Calculations on Ti2TaRu [P4/mmm] with r²SCAN yield a ρ × λ (worst axis) of 20.5 ×10⁻¹⁶ Ω m².
Calculations on Ti4NbNi [P4/mmm] with r²SCAN yield an elastic shear modulus of 36.6 GPa, a Young modulus of 101 GPa, a ν of 0.38, a mass density of 5.91 g/cm^3, a B of 136 GPa and an elastic anisotropy (universal index) of 3.1.
With r²SCAN, we obtain for PrAgSe2 [P21/c] an elastic shear modulus of 24 GPa and a Young modulus of 63 GPa.
Calculations on BeAg2GeTe4 [I-42m] with HSE06 yield a volume of 28.8 Å³ per atom.
Calculations on Ta2TiSi3C6 [P3m1] (+1% biaxial strain in the (11-20) plane) with PBEsol (remark: doubtful: the average over energy may be far from the value at the Fermi level itself, and can even change the other way) yield a mean density of states in a window of roughly ±0.4 eV centred on E_F of 0.314 states/eV per atom.
With r2SCAN+rVV10, we obtain for Ba2PtAl [R3m] an area-normalized exfoliation energy of 35.4 meV/Å², an E_exfol/atom of 149 meV per atom, a density of states D(E_F) of the free-standing layer of 0.93 per eV per atom, a work function of the layer of 2.46 eV and an overall nucleus-to-nucleus thickness of the 2D sheet of 4.25 Å.
Calculations on luzonite (Cu3AsS4) with HSE06 + spin-orbit coupling yield an undoped electrical conductivity over relaxation time along the a axis at 600 K of 0.0082 ×10¹⁸ per Ω m s, an undoped electrical conductivity over relaxation time along the a axis at 900 K of 0.16 ×10¹⁸ per Ω m s, an intrinsic electrical conductivity in the c direction divided by the relaxation time at 600 K of 0.0065 ×10¹⁸ per Ω m s and an intrinsic electrical conductivity in the c direction divided by the relaxation time at 900 K of 0.12 ×10¹⁸ per Ω m s.
Calculations on ScPdAgAl [F-43m] with r²SCAN yield an unscreened plasma frequency of 5.13 eV, a root mean square (RMS) electron velocity on the Fermi surface of 5.85 ×10⁵ m/s and a ρλ of 11.3 ×10⁻¹⁶ Ω m².
Calculations on HfTi2Mn [Immm] with r²SCAN yield a bare conduction-electron plasma energy E_p of 3.73 eV, a lowest principal unscreened plasma frequency of 3.42 eV, a lowest bulk plasmon energy of 9.47 eV, a solar absorptance of an opaque sample of 43 %, a light transmittance τ_v of a 10 nm layer of 14 % and a spectral extent of optical hyperbolicity of 0.00 eV.
Calculations on Ba2Hf3O8 [C2/m] (temperature: 300 K) with r²SCAN yield a phononic part of the thermal conductivity for heat flow along the crystallographic a axis of 4.1 W/m-K, a κ_L along b of 5.6 W/m-K and a c-axis lattice thermal conductivity of 6.9 W/m-K.
With r2SCAN+rVV10, we obtain for Cs2CeU2Se6 [C2/m] a N_V (300 K) of 3.7e+20 cm⁻³, an E(VB) − E(VB−1) in the spin channel of the valence-band maximum of 0.03 eV and an energy offset to the valence-band maximum of the other spin channel of 1.82 eV.
Calculations on hole transport in GeF2 (germanium(II) fluoride) [Pnma] with r2SCAN + spin-orbit coupling yield a thermopower S with 1e+18 carriers/cm³ at 300 K of 770 μV/K, a thermopower S with 1e+19 carriers/cm³ at 300 K of 572 μV/K, a thermopower S with 1e+20 carriers/cm³ at 300 K of 375 μV/K and a thermopower S with 1e+21 carriers/cm³ at 300 K of 188 μV/K.
With HSE06, we obtain for IrSe2F [R3m] a theoretical VBM–CBM gap of 2.25 eV.
Calculations on TiMnC [P-62m] with r²SCAN yield an elastic constant C11 of 582 GPa, an elastic constant C12 of 181 GPa, an elastic constant C13 of 148 GPa, an elastic constant C33 of 573 GPa and an elastic constant C44 of 223 GPa.
Calculations on Zn2SeS [P3m1] with r²SCAN yield a temperature coefficient of the conduction band edge at 300 K (fixed lattice) of -0.23 meV/K, a zero-point renormalization of the conduction band minimum at fixed lattice parameters of -38 meV and a conduction band edge shift at 300 K (fixed lattice) of -88 meV.
With r²SCAN, we obtain for TlCu3Sc2S5 (130) [Cmcm] a valence band maximum below the vacuum level of 4.66 eV.
With r²SCAN, we obtain for BaVN2 [Cmce] a V quadrupolar coupling constant C_Q (absolute value) of 7.53 MHz and a highest-frequency V NQR line of 1.49 MHz.
Calculations on CsH2SI [Pmma] with r2SCAN+rVV10 yield a H quadrupolar coupling constant C_Q (absolute value) of 0.129 MHz, a highest-frequency H NQR line of 0.101 MHz, a zz component of the S electric-field-gradient tensor in its principal axis system of -19.6 ×10²¹ V/m², a (V_xx − V_yy)/V_zz at the S site of 0.68, a S quadrupolar coupling constant C_Q (absolute value) of 32.9 MHz and a highest-frequency S NQR line of 17.6 MHz.
Calculations on Pd7PtCu4 [P-1] with r²SCAN yield an E_f of -0.07 eV/atom.
Calculations on Rb3La2BiSe6 [C2/m] with r2SCAN+rVV10 yield a ⟨q_Bader⟩(Rb) of 0.79 e, a ⟨q_Bader⟩(La) of 1.86 e, a ⟨q_Bader⟩(Bi) of 1.20 e and a ⟨q_Bader⟩(Se) of -1.21 e.
With HSE06, we obtain for monoclinic strontium monoaluminate a theoretical VBM–CBM gap of 5.92 eV. Measurements on SrAl2O4 (P21) find a band gap of 6.5 eV.
With r2SCAN+rVV10, we obtain for Zr5Te8 [C2/m] a bulk modulus B of 52 GPa.
With HSE06, we obtain for Ga2AlAs3 [Cm] a theoretical lowest direct band-gap energy E_dir of 1.502 eV and a total energy with respect to the Cmc21 configuration with 33% unlike-atom pairs of 0.437 meV per atom.
Calculations on Sb4Te2S [R-3m] with G₀W₀@HSE06 with spin-orbit coupling yield an E_inv (G0W0, negative for inverted bands) of -1.02 eV, a G₀W₀ margin of the topological class of 1.00 eV and a persistent inversion energy in the single-shot GW approximation of 0.00 eV.
With r2SCAN+rVV10 with HSE06 band edges, we obtain for a monoclinic HfZrO4 (102) [ferroelectric hafnia (210)]/rhombohedral CaPdF6 (01-12) stack an E_v(HfZrO4) - E_v(CaPdF6) of 2.01 eV and an E_c(HfZrO4) - E_c(CaPdF6) of 3.29 eV.
Calculations on Ca3PuO6 [R-3] with r2SCAN shifted to the HSE06 gap yield a long-wavelength index of refraction of 1.93, an optical dielectric constant of 3.74, an index of refraction at 589 nm of 1.98, a birefringence Δn at long wavelengths of 0.037, a Δn(589 nm) of 0.045 and an Abbe value of 23.
Calculations on BaHgGa2Cl8 [R-3] with r2SCAN+rVV10 yield an ab-plane effective electron mass of 0.90 mₑ and an effective electron mass in the c direction of 1.3 mₑ.
Calculations on β-PbO [Pbcm] with r2SCAN+rVV10 yield an elastic shear modulus of 15 GPa and a Young modulus of 38 GPa.
Calculations on La4CuIn3 [Pmm2] (under uniaxial strain of +1% in the [010] direction) with HISS+SOC yield a theoretical VBM–CBM gap of 0.00 eV.
With r²SCAN, we obtain for CuSnF6 [C2/c] an elastic constant C46 of 0.8 GPa.
With r2SCAN and r2SCAN+rVV10, we obtain for MoTe2 (molybdenum(IV) telluride) [P-6m2] a static k value of 15.5. Measurements on MoTe2 (2H, P63/mmc) find a static permittivity of 22.3 (in the basal plane, infrared reflectivity).
With PET-OMat-S (machine-learned potential), we obtain for RhNi3 [I4/mmm] a lowest Γ-point phonon frequency excluding acoustic modes (imaginary reported as negative) of 172.5 1/cm.